Values from experiment

compound, source, conventional cell volume
"SmTiGe (P4/nmm, Z = 2, diffraction)", measured, "128.7 Å³, or 21.45 Å³ per atom"
"AlSb (F-43m, Z = 4, 298 K)", measured, "227 Å³, or 28.37 Å³ per atom"
"Ba4CeMn3O12 (12R, R-3m, hexagonal axes, 60 atoms per cell)", measured, "832.8 Å³, or 13.88 Å³ per atom"
"Sr2NdTaO6 (P21/c, 20 atoms per cell, diffraction)", measured, "293.3 Å³, or 14.67 Å³ per atom"
"NdBi2IO4 (P4/mmm, Z = 1, diffraction)", measured, "150.7 Å³, or 18.84 Å³ per atom"
"SrFeO2 (P4/mmm, 4 atoms per cell, 295 K, synchrotron powder X-ray diffraction)", measured, "55.35 Å³, or 13.84 Å³ per atom"
"Cs5GeP3 (Pnma, Z = 4, diffraction)", measured, "1340 Å³, or 37.21 Å³ per atom"
"YbInRh (Pnma, 12 atoms per cell, diffraction)", measured, "243.6 Å³, or 20.30 Å³ per atom"
"NaB15 (Imma, 64 atoms per cell, diffraction)", measured, "506.7 Å³, or 7.92 Å³ per atom"
"NdRhIn5 (tetragonal HoCoGa5 type, P4/mmm, 7 atoms per cell, single crystal, 300 K)", measured, "160.8 Å³, or 22.97 Å³ per atom"
"ThPd3 (D0_24 (TiNi3 type), P63/mmc, Z = 4, X-ray powder diffraction)", measured, "291.7 Å³, or 18.23 Å³ per atom"
"Ca5As3 (Mn5Si3 type, P63/mcm, 16 atoms per cell, X-ray diffraction)", measured, "415.4 Å³, or 25.96 Å³ per atom"
"Co7W6 (μ, D85, W6Fe7 type, R-3m, hexagonal axes, 39 atoms per cell)", measured, "494.1 Å³, or 12.67 Å³ per atom"
"GdBiPt (F-43m, 12 atoms per cell, single crystal, X-ray diffraction)", measured, "298.1 Å³, or 24.84 Å³ per atom"
"LuB6O9(OH)3 (R3c, hexagonal axes, 132 atoms per cell)", measured, "1237 Å³, or 9.37 Å³ per atom"
"Tl2Sr(PO3)4 (tetragonal, I-4, Z = 2, X-ray diffraction)", measured, "593.3 Å³, or 15.61 Å³ per atom"
"Cr2P4Pb3O16 (P41212, 100 atoms per cell, 293 K, diffraction)", measured, "1321 Å³, or 13.21 Å³ per atom"
"ReSi (P213, 8 atoms per cell, powder)", measured, "108.9 Å³, or 13.61 Å³ per atom"
"MgAl2O4 (spinel, Fd-3m, Z = 8, sample treated at 2100 C)", measured, "528.3 Å³, or 9.43 Å³ per atom"
"MnCr2O4 (spinel, Fd-3m, 56 atoms per cell)", measured, "599.5 Å³, or 10.71 Å³ per atom"
"Ta2MnO6 (Pbcn, 36 atoms per cell, diffraction)", measured, "421.5 Å³, or 11.71 Å³ per atom"
"Ti2AlN (H phase, P63/mmc, Z = 2, 1373 K)", measured, "108.6 Å³, or 13.58 Å³ per atom"
"K2SbSO4F3 (P212121, 44 atoms per cell, diffraction)", measured, "720.5 Å³, or 16.38 Å³ per atom"
"YPO4 (xenotime (zircon-type) tetragonal, I41/amd, Z = 4, 300 K, powder XRD)", measured, "284.9 Å³, or 11.87 Å³ per atom"